{"formula": "tetragonal Ca3BaS4", "sg": "P4/mmm, tetragonal", "xc": "DFT-r2SCAN", "remark": "doubtful", "reciprocal of the direction-averaged inverse hole effective mass [m₀]": 0.536}
{"formula": "monoclinic WYN3", "sg": "P21/m, monoclinic", "xc": "DFT-r2SCAN", "m*_DOS (electrons) [m₀]": 0.69, "effective DOS N_c (T = 300 K) [per cm³]": 1.4e+19, "energy separation to the next conduction band [eV]": 0.78, "hole effective mass [m₀]": 1.1, "valence band DOS mass [m₀]": 2.6, "effective DOS N_v (T = 300 K) [per cm³]": 1e+20}
{"formula": "film of cubic ZnGa2O4 (110) on orthorhombic Ag2SO4 (011)", "xc": "r2SCAN+rVV10 with HSE06 band edges", "ΔE_v (ZnGa2O4 relative to Ag2SO4) [eV]": -0.77, "ΔE_c (ZnGa2O4 relative to Ag2SO4) [eV]": 0.49}
{"formula": "cubic InY3O", "sg": "Pm-3m, cubic", "xc": "WC", "lowest q = 0 optical phonon frequency ν_opt (minus sign if imaginary) [cm^-1]": 113.5}
{"formula": "monoclinic Ta2Mg2CuO8", "sg": "C2/c, monoclinic", "xc": "r2SCAN+U", "Cu atomic magnetic moment μ(Cu) [μ_B]": 0.76}
{"formula": "monoclinic AgPdBr6", "sg": "C2/m, monoclinic", "case": "+1.5% biaxial strain parallel to (001), zero out-of-plane strain", "xc": "r2SCAN+D3(BJ)", "calculated band-gap energy [eV]": 0.00}
{"formula": "cubic CdCu3O4", "sg": "Pm-3n, cubic", "xc": "r2SCAN+U", "shear modulus [GPa]": 52, "tensile modulus [GPa]": 143}
{"formula": "monoclinic Al3In3As4P2", "sg": "Cm, monoclinic", "case": "at 1.5 GPa", "xc": "evGW@r2SCAN", "calculated smallest valence-to-conduction band gap at the same k-point [eV]": 1.959}
{"formula": "β-cristobalite AlPO4", "sg": "F-43m", "xc": "HSE06+BSE", "binding energy of the lowest zero-momentum exciton [eV]": 1.558, "BSE refractive index at 589 nm": 1.501, "measured": "AlPO4 (berlinite, hexagonal, P3121): refractive index = 1.529 (at 589 nm)"}
{"formula": "triclinic HgSb2F12", "sg": "P-1, triclinic", "xc": "DFT-HSE06", "calculated band-gap energy [eV]": 5.25}
{"formula": "tetragonal SnAl4", "sg": "I4/m, tetragonal", "xc": "TPSS", "volume per atom [Å³ per atom]": 18.5}
{"formula": "cubic Ni3Zr3Sb4", "sg": "I-43d, cubic", "xc": "DFT-r2SCAN", "volume per atom [Å³ per atom]": 18.8, "measured": "volume = 18.60 Å³/atom (295 K, diffraction)"}
{"formula": "tetragonal V2TaTiGe2", "sg": "P4mm, tetragonal", "xc": "DFT (LDA)", "average DOS within approximately ±0.4 eV of the Fermi level [states/eV per atom]": 0.539}
{"formula": "orthorhombic BiY4S2", "sg": "Cmcm, orthorhombic", "xc": "r2SCAN, intrinsic part, bands filled at 300 K", "SHC for spin along the spin-current direction (r2SCAN) [ħ/e S/cm]": 120, "spin Hall conductivity (r2SCAN) [ħ/e S/cm]": -109}
{"formula": "orthorhombic IrRa2O5", "sg": "Pnma, orthorhombic", "case": "(101) surface", "xc": "DFT-r2SCAN", "γ_surf [J/m^2]": 0.54}
{"formula": "triclinic C13H10ClFO3S2", "sg": "P-1, triclinic", "xc": "DFT-HSE06", "calculated direct band gap [eV]": 3.47, "calculated band gap with SOC [eV]": 3.37}